Calculated properties

According to r²SCAN+U, GeK2O3 (Cmc21) has a formation energy of -2.0 eV atom⁻¹.
At the GGA-PBE level, BeMoZn (Imma) shows a formation energy of -0.1 eV atom⁻¹.
At the r²SCAN level, BeGa2Nb (I4/mmm) shows a formation energy of -0.2 eV atom⁻¹.
At the HSE06+D3 level, BrScSe (P21/m) shows a formation energy of -1.9 eV atom⁻¹.
According to r²SCAN+rVV10, BrF3Sn2 (Cmcm) has a formation energy of -2.0 eV atom⁻¹.
According to r²SCAN+rVV10, Cs3RbS (Pm-3m) has a formation energy of -0.6 eV atom⁻¹.
At the r²SCAN level, Bi3Mn3Ni (R3m) shows a formation energy of -0.1 eV atom⁻¹.
At the rev-vdW-DF2 level, In2PH4I3 (P3m1) shows a formation energy of -0.2 eV atom⁻¹.
At the r²SCAN level, Si3V (I4/mmm) shows a formation energy of 0.2 eV atom⁻¹.
At the r²SCAN+rVV10 level, BiCl4O4Y3 (R3m) shows a formation energy of -3.0 eV atom⁻¹.
At the r²SCAN level, H2ILiSr (P4/nmm) shows a formation energy of -0.9 eV atom⁻¹.
According to GGA-PBE, B2 MgPd has a formation energy of -0.7 eV atom⁻¹.
According to r²SCAN, BeSiS (Pnma) has a formation energy of -0.5 eV atom⁻¹.
According to r²SCAN+rVV10, Ba3S4Se3Zr2 (I4/mmm) has a formation energy of -2.2 eV atom⁻¹.
In experiments on Si2Sr (I41/amd), the formation enthalpy is -120.9 kJ/mol (298 K, Knudsen effusion mass spectrometry and weight loss). According to GGA-PBE, α-ThSi2-type Si2Sr has a formation energy of -0.4 eV atom⁻¹.
Measurements on O3TiZn (R-3) find a formation enthalpy of -309.1 kcal/mol, or -2.681 eV/atom (298 K). At the r²SCANh level, ilmenite-type O3TiZn (R-3) shows a formation energy of -2.7 eV atom⁻¹.
According to r²SCAN, MoN4Si2 (P63/mmc) (spin polarisation off) has a formation energy of -1.1 eV atom⁻¹.
At the r²SCAN level, CaCoH3 (Pm-3m) shows a formation energy of -0.5 eV atom⁻¹.
At the r²SCAN level, Al2LaSi2 (P-3m1) shows a formation energy of -0.5 eV atom⁻¹.
According to r²SCAN, GeLi4 (Pnma) has a formation energy of -0.3 eV atom⁻¹.
According to r²SCAN, Cs2NiAs2 (Cmcm) has a formation energy of -0.5 eV atom⁻¹.
According to r²SCAN+U, CaF4Fe2Te (R-3m) has a formation energy of -2.4 eV atom⁻¹.
At the GGA-PBE level, LaRu2Si2 (I4/mmm) shows a formation energy of -0.8 eV atom⁻¹.
At the r²SCAN level, AgCl4Na3 (Pm-3m) shows a formation energy of -1.7 eV atom⁻¹.